When VCuI2F (P2/m, #10) (constrained to the VCuBr2F lattice) is calculated with GGA-PBEsol, the largest local spin magnetic moment μ_spin is 1.782 Bohr magnetons.
We ran r²SCAN on Mn2GaAl(110) surface (Pmmm, #47) (10.9 Å slab) and found that its largest local spin magnetic moment μ_spin is 3.554 Bohr magnetons.
When NaBa2Fe3O6 (Fmmm, #69) is calculated with PBE+U, the largest local spin magnetic moment μ_spin is 3.680 Bohr magnetons.
We ran GGA-PBEsol on magnesium ferrite (Imma, #74) and found that its largest local spin magnetic moment μ_spin is 3.681 Bohr magnetons. When MgFe2O4 (spinel, Fd-3m) is measured, the ordered moment is 3.89 μB (for Fe, Fe3+ on tetrahedral A site, 14 mol% Mg on A sites, neutron diffraction).
When rhombohedral FeF3 (R-3c) is calculated with GGA-PBEsol, the largest local spin magnetic moment μ_spin is 4.004 Bohr magnetons. As measured, FeF3 (R-3c) has an ordered moment of 4.45 μB (rhombohedral, for Fe, neutron diffraction).
When CsFeTiO4 (Imm2, #44) is calculated with r²SCAN, the largest local spin magnetic moment μ_spin is 3.940 Bohr magnetons.
We ran r²SCAN on MnP-type FeP (Pnma) and found that its largest local spin magnetic moment μ_spin is 1.219 Bohr magnetons. Experimentally, FeP (Pnma) has an ordered moment of 0.4 μB (for Fe, roughly, by neutron diffraction).
When melilite-type Sr2MnGe2O7 is calculated with PBE+U, the largest local spin magnetic moment μ_spin is 4.580 Bohr magnetons. In experiments on Sr2MnGe2O7 (P-421m), the ordered moment is 3.99 μB (for Mn, 2.5 K, neutron powder diffraction).